DFT results

Calculations on GeSi6C in P3m1, trigonal with SG4 yield a volume per atom of 18 Å3/atom.

With HISS, we obtain for CdPdRhSc in F-43m, cubic a volume per atom of 17 Å3/atom.

Calculations on Ca3Sn2O7 in Cmc21 with DFT-r2SCAN yield a volume per atom of 13 Å3/atom.

With PET-MAD-S 1.6 (machine-learned potential), we obtain for ordered Si0.5Ge0.1Sn0.4 in R3m, rhombohedral (-0.5% biaxial strain in the (10-10) plane) a volume per atom of 26 Å3/atom.

With EAM (force field), we obtain for Zr4PdAu in I422 a volume per atom of 22 Å3/atom.

With AM05, we obtain for RhSc2Mg3 in P4/mmm, tetragonal a volume per atom of 20 Å3/atom.

With PET-OMAD-S (machine-learned potential), we obtain for Sn2PbHgTe4 in P2/m, monoclinic a volume per atom of 31 Å3/atom.

Calculations on GaIn5La6 in Cmmm, orthorhombic with DFT-r2SCAN yield a volume per atom of 30 Å3/atom.

Calculations on BiLaLi2Se3S in Pm, monoclinic with DFT-r2SCAN yield a volume per atom of 25 Å3/atom.

With DFT-HSE06, we obtain for RhPd5 in P4/mmm (-2% biaxial strain in the (100) plane) a volume per atom of 14 Å3/atom.

With rev-vdW-DF2, we obtain for barium disulfide (BaS2) in Cmce, orthorhombic a volume per atom of 29 Å3/atom. In experiments on BaS2 (C2/c), the volume is 29.04 Å³/atom (diffraction).

Calculations on Sc2Cu3Au in P4mm with DFT-r2SCAN yield a volume per atom of 16 Å3/atom.

Calculations on Pt2Ca3Ge4 in C2/m, monoclinic with DFT-r2SCAN yield a volume per atom of 21 Å3/atom.

With DFT-r2SCAN, we obtain for Ir2V2Ge9 in Imm2, orthorhombic a volume per atom of 20 Å3/atom.

Calculations on BaCa3Ir in Pm-3m with DFT-r2SCAN yield a volume per atom of 37 Å3/atom.

Calculations on barium calcium tungstate (Ba2CaWO6) in C2/m, monoclinic with DFT-r2SCAN yield a volume per atom of 15 Å3/atom. Experimentally, Ba2CaWO6 (I4/m) has a volume of 14.81 Å³/atom (diffraction).

Calculations on AuAgCu10 in C2/m, monoclinic with DFT-HSE06 yield a volume per atom of 13 Å3/atom.

With optB88-vdW, we obtain for ZrSnSSe3 in P3m1, trigonal a volume per atom of 26 Å3/atom.

With r²SCAN+rVV10, we obtain for Sc2YTe3 in P63/mmc, hexagonal a volume per atom of 27 Å3/atom.

With r²SCAN+U, we obtain for NaTi2O4 in Pnma a volume per atom of 11 Å3/atom. Experiment gives it a volume of 10.51 Å³/atom (diffraction).

With r²SCAN+rVV10, we obtain for Y5Te7 in C2/m, monoclinic a volume per atom of 32 Å3/atom.

With DFT-PBEsol, we obtain for rhombohedral Bi in R-3m (-1.6% biaxial strain in the (11-20) plane) a volume per atom of 34 Å3/atom. In experiments on unstrained Bi (R-3m), the volume is 34.99 Å³/atom (4 K, diffraction).

With DFT-r2SCAN, we obtain for SnZnMg4 in R-3m, rhombohedral a volume per atom of 24 Å3/atom.

With r²SCAN+D3(BJ)-ATM, we obtain for ZrWSn2Se3S5 in P1 a volume per atom of 24 Å3/atom.

With PET-MAD-S 1.6 (machine-learned potential), we obtain for InGa5P3Sb3 in P3m1 (-2% biaxial strain in the (11-20) plane) a volume per atom of 25 Å3/atom.

With r²SCAN+U, we obtain for FeAl2O4 in I41/amd a volume per atom of 10 Å3/atom. In the lab, FeAl2O4 (Fd-3m) shows a volume of 9.69 Å³/atom (diffraction).

Calculations on Al4Ag5Mg in P4/mmm, tetragonal with DFT-PBEsol yield a volume per atom of 16 Å3/atom.

With DFT-r2SCAN, we obtain for LaCo2SiP in I4mm a volume per atom of 16 Å3/atom.

Calculations on rock-salt CsF in Fm-3m with BLYP yield a volume per atom of 30 Å3/atom. Experimentally, it has a volume of 27.11 Å³/atom (diffraction).

Calculations on PbCd3S4 in Pm (+1.5% biaxial strain in the (001) plane) with DFT-r2SCAN yield a volume per atom of 27 Å3/atom.

With DFT-HSE06, we obtain for Cu2BaO2 in I41/amd, tetragonal a volume per atom of 17 Å3/atom. Experimentally, it has a volume of 16.48 Å³/atom (diffraction).

Calculations on Rb2Cs2IBr3 in Cm, monoclinic with DFT-r2SCAN yield a volume per atom of 47 Å3/atom.